{"compound": "zinc-blende aluminium phosphide", "space_group": "F-43m", "system": "+0.8% biaxial strain in the (110) plane", "method": "PET-OMAD-S (machine-learned potential)", "E(ε) − E(0) [meV per atom]": 1.357, "average in-plane normal stress (+ tensile, − compressive) [GPa]": 1.313}
{"compound": "MgSb2O6 (magnesium antimonate)", "space_group": "P-31m", "method": "r2SCAN+rVV10", "net magnetization [Bohr magnetons per atom]": 0.0}
{"compound": "beta-strontium imide", "system": "(001)-oriented surface", "method": "r2SCAN+rVV10", "γ_surf [J/m²]": 0.6}
{"compound": "zinc-doped GaSb with a dopant concentration of 10^20.05 cm⁻³, annealed at 400 °C after growth at 600 °C, an anion share of 0.7 and a hydrogen partial pressure of 10^−1 bar", "method": "r2SCAN", "log10 of the p-type carrier density in 1/cm³": 20.05, "EA − EV [eV]": 0.0106, "log10 of the compensating charge concentration in cm⁻³": 13.9, "common logarithm of the solubility per cubic centimeter": 20.75, "supersaturation in energy terms [eV]": -0.497}
{"compound": "NpRh2Al", "space_group": "I4/mmm", "method": "r2SCAN", "compression modulus [GPa]": 153}
{"compound": "Cs2SrBrCl3", "space_group": "Pnma", "method": "r2SCAN", "formation energy from the elements [eV per atom]": -2.4}
{"compound": "ScInOCl2", "space_group": "Cmcm", "method": "r2SCAN+rVV10", "formation energy from the elements [eV per atom]": -2.3}
{"compound": "Sr2ZnO2Cl2", "space_group": "I4/mmm", "method": "the study of doping limits (r2SCAN, against HSE06's band edges)", "p-type pinning energy relative to the VBM [eV]": -0.39, "n-type doping limit below the conduction band minimum [eV]": 1.15}
{"compound": "Ca2ZnN2", "space_group": "I4/mmm", "method": "PBEsol", "formation energy from the elements [eV per atom]": -0.8, "measured": "formation enthalpy -378.9 kJ/mol (powder, high-temperature oxide melt drop solution calorimetry)"}
{"compound": "KLiS", "space_group": "P4/nmm", "method": "HSEsol", "computed energy gap [eV]": 4.2}
{"compound": "Na2La2V3O10", "space_group": "I4/mmm", "method": "r2SCAN+U", "density [g/cm^3]": 5.21, "ΔE vs. competing phases [meV per atom]": 21}
{"compound": "BeZnSe2", "space_group": "P3m1", "method": "GW (G₀W₀@PBE)", "computed minimum direct band gap [eV]": 3.314}